When Lu2GeO5 (space group C2/c) is calculated with an estimate of Ce³⁺'s light (r2SCAN+U ΔSCF and a learned potential's force constants, scaled to measurement), the estimated photon energy of 5d → 4f emission from trivalent cerium is 2.90 eV. When LaP2S6Tl (space group P21/c, no. 14) is calculated with an estimate of Ce³⁺'s light (r2SCAN+U ΔSCF and a learned potential's force constants, scaled to measurement), the estimated photon energy of 5d → 4f emission from trivalent cerium is 3.15 eV. We ran an estimate of Ce³⁺'s light (r2SCAN+U ΔSCF and a learned potential's force constants, scaled to measurement) on O6SnSr4 (space group R-3c, no. 167) and found that its estimated photon energy of 5d → 4f emission from trivalent cerium is 2.22 eV. When BaBAsO5 (space group P3121) is calculated with an estimate of Ce³⁺'s light (r2SCAN+U ΔSCF and a learned potential's force constants, scaled to measurement), the estimated photon energy of 5d → 4f emission from trivalent cerium is 4.00 eV. When Ca2Al2SiO7 (space group P21) is calculated with an estimate of Ce³⁺'s light (PBEsol ΔSCF and a learned potential's force constants, scaled to measurement), the estimated photon energy of 5d → 4f emission from trivalent cerium is 3.09 eV.